formula, space group, case, expt., theory, remark, result
wurtzite ZnTe, P63mc, -, "a = 4.27, c = 6.99 Å (diffraction); ZnTe (cubic, F-43m): density = 5.51 g/cm³ (298 K)", DFT-PBEsol, -, lattice parameter a 4.281 Å; c-axis lattice parameter 7.045 Å; ρ_calc 5.732 g/cm^3; mean NN distance 2.627 Å
Co2FeBO6, Pnma, -, -, r2SCAN+U, -, cell volume per atom 9.1 Å³ per atom
RbTe, P-62m, -, -, DFT-r2SCAN, -, ρ_calc 3.66 g/cm^3; energy above the lowest-energy combination of other phases -18 meV per atom; atomization energy per atom 2.53 eV/atom
(AsI3)(PI3), R3, -, -, r2SCAN+rVV10, -, ferroelectric double-well depth 95.5 meV per atom; polarisation reversal barrier 95.5 meV per atom
arsenic in AlN, -, -, -, VASP (PBE+U), -, energy level above the valence-band maximum (VBM) 0.8096 eV; log10(cp) -8.31 cm³/s; emission energy 4.37 eV; rate coefficient for radiative electron capture 3.68 10⁻¹³ cm³/s
chalcopyrite AgGaS2, I-42d, -, band gap = 2.56 eV, DD-r2SCANH with spin-orbit coupling, -, calculated bandgap 2.65 eV
α-LaC2, -, "+2.4% equibiaxial strain in (001), other strain components zero", -, DFT-PBEsol, -, "DOS near EF (about ±0.2 eV) 0.350 states/eV per atom; average electron speed at the Fermi level 7.130 10⁵ m/s; polarization-averaged intraband plasma energy 5.611 eV; bare in-plane plasma frequency ωp,ab 5.103 eV; ħω_p,c 6.510 eV; bulk resistivity × MFP, directional mean 12.49 10⁻¹⁶ Ω m²"
Cu4Zn4Sc2S9, P3m1, -, -, DFT-r2SCAN, -, formation energy from the elements -1.05 eV/atom
zircon-type PuSiO4, -, -, "density = 7.366 g/cm³ (α, tetragonal)", DFT-r2SCAN, -, ρ_calc 7.39 g/cm^3; atomization energy per atom 6.45 eV/atom
2H-TaS2, -, "sheet, layer count 4", -, PBE+D3(BJ), -, cleaving energy 0.55 J/m2
CsNaCu6S4, Cm, -, -, DFT-r2SCAN, -, ρ_calc 5.02 g/cm^3; atomization energy per atom 3.62 eV/atom
SnI3, R3, -, -, r2SCAN+rVV10, -, ρ_calc 5.12 g/cm^3; atomization energy per atom 2.37 eV/atom
RhIrPt, P4mm, -, -, DFT-r2SCAN, -, cell volume per atom 14.4 Å³ per atom
zircon-type CaCrO4, -, -, -, PET-OMAD-S (machine-learned potential), -, elastic stiffness c44 32.26 GPa; Voigt-Reuss-Hill Poisson ratio ν_VRH 0.317; aggregate compressional wave velocity VP 6.036 km s⁻¹; S-wave velocity of the polycrystalline material 3.126 km s⁻¹; Debye temperature derived from elastic moduli 437.7 K
CsLiBaH4, I4mm, -, -, DFT-r2SCAN, -, net spin moment 0.00 μ_B/atom
Ba2ZrTiO6, Amm2, -, "Ba2ZrTiO6 (alloy, Pm-3m): band gap = 3.3 eV (diffuse reflectance)", DFT-HSE06, -, calculated bandgap 4.33 eV
Na3BiO3, I-43m, -, -, DFT-r2SCAN, -, ρ_calc 4.88 g/cm^3; energy above the lowest-energy combination of other phases -78 meV per atom; atomization energy per atom 3.57 eV/atom
half-Heusler TiIrSn, -, -, -, DFT-r2SCAN, -, largest site-resolved magnetic moment 0.60 Bohr magnetons; magnetization 0.19 T; unsigned degree of spin polarisation at EF 71 %; ferromagnetic stabilization energy relative to the lowest competing magnetic order 30 meV per magnetic atom
Cr3B4, Immm, no spin, Cr3B4 (Immm): volume = 8.20 Å³/atom (diffraction), DFT-r2SCAN, -, cell volume per atom 7.8 Å³ per atom
Cs2ZrSeCl4, P4/mmm, -, -, DFT-r2SCAN, -, ρ_calc 3.28 g/cm^3; energy above the lowest-energy combination of other phases 24 meV per atom; atomization energy per atom 3.99 eV/atom
WNb2, P-3m1, -0.5% (0001) biaxial strain, -, DFT-PBE, doubtful, average electron speed at the Fermi level 4.812 10⁵ m/s
yavapaiite-type BaZr(PO4)2, -, -, -, DFT-r2SCAN, -, compression modulus 61 GPa
ZrHS, P-6m2, -, -, DFT-r2SCAN, -, ρ_calc 5.36 g/cm^3; energy above the lowest-energy combination of other phases 137 meV per atom; atomization energy per atom 4.83 eV/atom; total DOS at the Fermi energy 0.53 per eV per atom
UOs, P63/mmc, -, -, DFT-r2SCAN, -, ρ_calc 18.43 g/cm^3; energy above the lowest-energy combination of other phases 48 meV per atom; atomization energy per atom 6.95 eV/atom; total DOS at the Fermi energy 1.12 per eV per atom